Computed values

Q: What does r²SCAN+rVV10 give for C10H14MnN8O2 (P-1, triclinic)?
A: The shear modulus of elasticity is 6.7 GPa, the tensile modulus is 17.4 GPa, the Poisson coefficient is 0.30, the theoretical density is 1.62 g cm⁻³, the bulk modulus under hydrostatic loading is 12.6 GPa and the AU is 2.9.

Q: What does r²SCAN give for zirconium titanate (ZrTiO4) (P21/c, monoclinic)?
A: The shear modulus of elasticity is 77 GPa and the tensile modulus is 195 GPa.
Experimentally, ZrTiO4 (alloy, Pbcn) has a Young's modulus of 161 GPa (impulse excitation on ceramics of several porosities).